[r²SCAN] Ca4Ag3Bi intermetallic in R-3m: average volume per atom = 26.8 Å3/atom
[r²SCAN] Ni2ZrGe2 (nickel zirconium germanide) in I4/mmm: average volume per atom = 14.6 Å3/atom
[PET-MAD-S 1.6+D3(BJ) (machine-learned potential)] C14H24Ge2 in C2/m: average volume per atom = 9.8 Å3/atom
[PBEsol] SrLaVO4 (strontium lanthanum vanadium oxide) in Cmmm: average volume per atom = 13.1 Å3/atom
[r²SCAN] Cu2GeO5 in Pm: average volume per atom = 10.7 Å3/atom
[r²SCAN] BaRh2In2 intermetallic in C2/m: average volume per atom = 24.4 Å3/atom
[r2SCAN+rVV10] GaZr2Te4 (gallium zirconium telluride) in P2/m: average volume per atom = 30.8 Å3/atom
[r²SCAN] Ga2AlNP2 in I-4m2, -3.6% (001) biaxial strain: average volume per atom = 16.4 Å3/atom
[MACE-MPA-0+D3(BJ) (machine-learned potential)] C6NH6Br3 in P2_1/m: average volume per atom = 14.6 Å3/atom [measured: volume 14.00 Å³/atom (133 K, diffraction)]
[r²SCAN] MoFeNi2 intermetallic in I4/mmm: average volume per atom = 12.0 Å3/atom
[r²SCAN] Li2ZnSnTe4 (lithium zinc tin telluride) in I-42m: average volume per atom = 31.2 Å3/atom
[PBE0] cubic manganese hexafluorozirconate in Fm-3m, -0.5% (001) biaxial strain: average volume per atom = 17.4 Å3/atom
[r2SCAN+rVV10] Na3PbSe (sodium lead selenide) in R-3m: average volume per atom = 27.8 Å3/atom
[rev-vdW-DF2] BiBr3 (bismuth bromide) in P2_1/c: average volume per atom = 35.6 Å3/atom [measured: BiBr3 (C2/m): volume 36.37 Å³/atom (diffraction)]
[r2SCAN+rVV10] ordered Mg0.25Cd0.25Zn0.5Te in I-42m: average volume per atom = 31.0 Å3/atom
[PET-OMat-S (machine-learned potential)] TiFeNiGa in F-43m (remark: not the ground state): average volume per atom = 12.6 Å3/atom
[r²SCAN] Ti4MoCo in Cmmm: average volume per atom = 15.2 Å3/atom
[r²SCAN] Y2RhSi in Amm2: average volume per atom = 21.9 Å3/atom
[r²SCAN] Zr2Ni4AlSi3 (zirconium nickel aluminum silicide) in P-4m2: average volume per atom = 13.8 Å3/atom
[MACE-MPA-0 (machine-learned potential)] FeB2 (iron diboride) in P6/mmm: average volume per atom = 7.1 Å3/atom [measured: volume 8.12 Å³/atom (diffraction)]
[r2SCAN+U] Cs2Mo3O(PO4)(P2O7)2 in P21/m: average volume per atom = 15.4 Å3/atom
[optPBE-vdW] 6H-Ba3SrTa2O9, external pressure of 3 GPa: average volume per atom = 16.4 Å3/atom [measured: Ba3SrTa2O9 (P63/m) at ambient pressure: volume 16.35 Å³/atom (diffraction)]
[r²SCAN] FexTa1−xB (x = 0.233) in Cmcm, chemically disordered alloy: average volume per atom = 10.7 Å3/atom
[r2SCAN+rVV10] Li2Sn2S3 in C2/m: average volume per atom = 23.6 Å3/atom